Computed values

With r²SCAN+rVV10, we obtain for BaCuBi3 [Pmn21] a unscreened plasma energy of free electrons of 3.80 eV, a least unscreened plasma energy over polarisations of 3.38 eV, a lowest plasmon of 11.00 eV, a plasmonic quality −ε1/ε2 at 633 nm of 0.39, a sunlight absorbed by an opaque piece of 38 % and a daylight through a 10 nm film of 29 %.
Calculations on C13H21NO4S [#5] with r²SCAN+rVV10 yield a mean electron effective mass of 1.80 m_e.
With r²SCAN + SOC, we obtain for mobile holes (h⁺) in Sr3Al2P4 [#15] a Seebeck coefficient at 300 K (doping 1e+18 per cm³) of 435 μV/K, a Seebeck coefficient at 300 K (doping 1e+19 per cm³) of 243 μV/K, a Seebeck coefficient at 300 K (doping 1e+20 per cm³) of 91 μV/K and a Seebeck coefficient at 300 K (doping 1e+21 per cm³) of 13 μV/K.
With DFT (r2SCAN), we obtain for Y2Pt6Ga [#12] a mean Bader basin volume (Y) of 14.1 Å³, a mean Bader basin volume (Pt) of 20.5 Å³ and a mean Bader basin volume (Ga) of 11.0 Å³.
With hybrid DFT (HSE06), we obtain for SnGeSi2O8 [#35] a lowest optical phonon at the zone centre (negative if imaginary) of 182.0 cm⁻¹.
With DFT (r2SCAN), we obtain for GdMoO4Br [#2] (300 K) a lattice thermal conductivity within one 100 nm grain (a) of 0.97 W/(m K), a lattice thermal conductivity within one 100 nm grain (b) of 0.79 W/(m K) and a lattice thermal conductivity within one 100 nm grain (c) of 0.88 W/(m K).
Calculations on NaAgCdGeSe4 [I-4] (+1% uniaxial strain along [100]) with DFT (PBEsol) yield a volume of 26.8 Å³/atom.
With r²SCAN+rVV10, we obtain for KTl2Cl3 [#71] a band centre from the valence band top (filled shells, Cl 3p) of -1.99 eV.
Calculations on FeAs2 (010) on Ba2ZnO3 (010) with r²SCAN+rVV10 with HSE06 band edges yield a valence offset (film less substrate) of -0.0988 eV and a conduction offset (film less substrate) of -3.24 eV.
With r²SCAN+D4, we obtain for BAl2N3 [#9] (under biaxial strain of -2% in the (100) plane) a mean electronic relative permittivity of 4.452 and a long-wavelength refractive index (mean over directions) of 2.110.
Calculations on MgNiSn4 [I4/mcm] with DFT (r2SCAN) yield a volume of 22.4 Å³/atom.
Calculations on MgNi2O4 [#141] with r²SCAN+U yield a shear modulus of 64 GPa and a Young's modulus of 171 GPa.
Calculations on ZrTi2Pd [#123] with DFT (r2SCAN) yield a plasma frequency of 3.73 eV, a rms Fermi velocity of 3.19 ×10⁵ m/s, a resistivity times mean free path of 12.0 ×10⁻¹⁶ Ω m², a lowest plasma frequency of 3.07 eV, a highest plasma frequency of 4.02 eV and a resistivity times mean free path along best axis of 10.5 ×10⁻¹⁶ Ω m².
Calculations on Ba6Bi2NS [Fm-3m] with r²SCAN+rVV10 yield a states at the Fermi level of 0.47 per eV per atom.
Calculations on BaFeMo2O8 [#12] with hybrid DFT (HSE06) yield a sizes of the largest moments within atomic spheres (Fe) of 3.48 μB.
With DFT (r2SCAN), we obtain for Ni2MnGe [#123] (remark: metallic, and in good metals electrons carry most of the heat) a bulk over shear modulus of 2.32, a longitudinal sound speed of 5.53 km/s, a transverse sound speed of 2.89 km/s, a mean sound speed of 3.24 km/s, a Debye temperature of 420 K and a minimum lattice thermal conductivity of 1.2 W/(m K).
With r²SCAN+rVV10 shifted to the HSE06 gap, we obtain for TlPdScCl6 [#149] a calculated onset above band gap of 0.10 eV, an onset of direct absorption at 10 per μm of 3.31 eV, a direct absorption at 589 nm of 0.00 per μm and an efficiency of an ideal solar cell 0.5 μm thick by direct absorption of 8.4 %.
Calculations on inverse spinel Mg2SnO4 [#74] with DFT (r2SCAN) yield a highest phonon frequency of 724 cm-1, a highest longitudinal phonon frequency at gamma of 724 cm-1, a mean phonon frequency of 389 cm-1, a Debye temperature of the mean phonon frequency of 746 K, a widest phonon gap of 0 cm-1 and a zero point energy of 72.3 meV/atom.
Calculations on HfMoIr6 [P4/mmm] with DFT (r2SCAN) yield a reflectance (450 nm) of 62 %, a reflectance (550 nm) of 65 %, a reflectance (633 nm) of 63 % and a reflectance (650 nm) of 63 %.
With r²SCAN with HSE06 band edges, we obtain for N on the S site in sodalite-type Mg4P6N12S (in the growth limit that most favours this defect) a formation energy with Fermi level in mid gap of 0.63 eV.
With DFT (r2SCAN), we obtain for BaNi2Sn [R-3m] an elastic constant (C11) of 146 GPa, an elastic constant (C12) of 67.7 GPa, an elastic constant (C13) of 24.5 GPa, an elastic constant (C33) of 93.4 GPa, an elastic constant (C44) of 13.7 GPa and an elastic constant (C14) of -3.4 GPa.
In experiments on Ba2NiWO6 (Fm-3m), a = 8.064 Å (diffraction). Calculations on double perovskite Ba2NiWO6 with AM05 yield a lattice constant a of 8.016 Å.
As measured, LaTiO3 (phase not stated) has a band gap of 0.2 eV (antiferromagnetic insulating state, below 125 K). With r²SCAN+U, we obtain for LaTiO3 [#167] a calculated band gap of 1.09 eV.
With r²SCAN+rVV10, we obtain for CsGe2I5 [#12] a density of 4.72 g/cm³, an energy above competing phases of 30 meV/atom and a cohesive energy of 2.67 eV/atom.
With mBEEF, we obtain for a Pd dopant on an Al site (6-fold site) in delta-Al3Ni2 (site fraction 1/18) (remark: doubtful: it includes the strain energy of another functional's geometry) a substitution energy of 1.50 eV.
Calculations on n-type carriers in ZnP4 [#92] with HSE06 + SOC yield a Seebeck coefficient at 600 K (doping 1e+18 per cm³) of -708 μV/K, a Seebeck coefficient at 600 K (doping 1e+19 per cm³) of -510 μV/K, a Seebeck coefficient at 600 K (doping 1e+20 per cm³) of -315 μV/K and a Seebeck coefficient at 600 K (doping 1e+21 per cm³) of -140 μV/K.
Calculations on BaZn2GaAl [#107] with DFT (r2SCAN) yield a plasma frequency of 5.41 eV, a rms Fermi velocity of 7.74 ×10⁵ m/s, a resistivity times mean free path of 13.6 ×10⁻¹⁶ Ω m², a lowest plasma frequency of 5.38 eV, a highest plasma frequency of 5.45 eV and a resistivity times mean free path along best axis of 13.2 ×10⁻¹⁶ Ω m².
With PET-MAD-S 1.6+D3(BJ) (machine-learned potential), we obtain for C10H8Br2Cl2N2Pd [P-1] a lowest optical phonon at the zone centre (negative if imaginary) of 41.22 cm⁻¹.
Calculations on AuIn2Ga [#160] with PET-OMAD-S (machine-learned potential) (remark: without LO-TO splitting) yield a highest zone-center phonon frequency of 135 cm-1.
With DFT (r2SCAN), we obtain for Ti2CoZn2 [#139] an elastic constant (C11) of 180 GPa, an elastic constant (C12) of 67.0 GPa, an elastic constant (C13) of 103 GPa, an elastic constant (C33) of 171 GPa, an elastic constant (C44) of 90.9 GPa and an elastic constant (C66) of 71.1 GPa.
Calculations on K2TlNpBr6 [#14] with r²SCAN+rVV10 yield an energy above hull of 50 meV/atom, a cohesive energy of 3.55 eV/atom, a density of 4.64 g/cm³ and a formation energy with spin-orbit coupling of -1.703 eV/atom.
Calculations on LaTi4(PO4)6 [#1] with r²SCAN+U yield a nearest neighbours (P–O) of 1.49 Å, a nearest neighbours (Ti–O) of 1.87 Å and a nearest neighbours (La–O) of 2.44 Å.